The electron affinity is 0.32 eV for thallium, 2.42 eV for astatine, 0.025 eV for calcium, 1.26 eV for carbon, 0.38 eV for indium and 0.21 eV for gadolinium.